Task: estimate the DFT (r2SCAN) result for TlSbF₆ [Fm3̄m, #225].
Answer: cell volume per atom 26 Å3/atom

Task: estimate the DFT (PBE) result for PtPdS₂ [P3̄m1, #164].
Answer: cell volume per atom 17 Å3/atom

Q: What does Tersoff (force field) give for hexagonal diamond Si [P63/mmc] (at 4 GPa)?
A: The cell volume per atom is 19 Å3/atom.
Measurements on Si (Fd-3m) at ambient pressure find a volume of 20.02 Å³/atom (298 K, diffraction).

Task: estimate the r2SCAN+U+rVV10 result for TiMgSeCl₃ [P3m1, #156].
Answer: cell volume per atom 23 Å3/atom

Q: What does r2SCAN+rVV10 give for NiTiCs₂H₆ [P4/mmm, #123]?
A: The cell volume per atom is 13 Å3/atom.

Q: What does r2SCAN+D4 give for Zr3Te4 [P-3m1]?
A: The cell volume per atom is 27 Å3/atom.

Q: What does DFT (PBE) give for MnW [Cmmm, #65]?
A: The cell volume per atom is 14 Å3/atom.

Q: What does r2SCAN+rVV10 give for InBi₂PSe₃ [P3m1, #156]?
A: The cell volume per atom is 28 Å3/atom.